DFT results

According to GGA-PBEsol, NaLi3S2 in Pn-3m has a shear modulus (Hill average) of 20.67 GPa, a Young's modulus (Hill average) of 52.51 GPa, a highest zone-centre vibration of the computed cell of 422.4 cm⁻¹, an energy of mixing from Li2S and Na2S in the Fm-3m structure of 71.76 meV/atom, a Poisson's ratio (Hill average) of 0.271 and a longitudinal speed of sound in a polycrystal of 6.198 km/s.
At the PET-OMat-S (machine-learned potential) level, CoTiSi4 in Amm2 shows a shear modulus (Hill average) of 44.38 GPa and a Young's modulus (Hill average) of 119.5 GPa.
At the GGA-PBEsol level, lanthanum(III) bromide (LaBr3) in P63/m (on the lattice of LaCl3) shows a shear modulus (Hill average) of 23.91 GPa, a Young's modulus (Hill average) of 63.99 GPa, an elastic constant C11 of 82.20 GPa, an elastic constant C12 of 44.00 GPa and an elastic constant C13 of 66.93 GPa.
According to PET-OMAD-S (machine-learned potential), rock-salt SrO in Fm-3m (at 3 GPa) has a shear modulus (Hill average) of 59.30 GPa, a Young's modulus (Hill average) of 148.2 GPa, an elastic constant C11 of 200.9 GPa, an elastic constant C12 of 47.72 GPa, an elastic constant C44 of 49.93 GPa and a Poisson's ratio (Hill average) of 0.250. Measurements on SrO (Fm-3m) at ambient pressure find a shear modulus of 58.7 GPa and a Poisson's ratio of 0.235 (isotropic average of measured elastic constants). Measurements on SrO (cubic, Fm-3m) at ambient pressure find a Young's modulus of 143 GPa (293 K, polycrystal average from single-crystal data) and a C12 of 43.5 GPa (single crystal, 300 K). Measurements on SrO (rock salt, Fm-3m) at ambient pressure find a C11 of 175.47 GPa (298 K) and a C44 of 59 GPa (single crystal).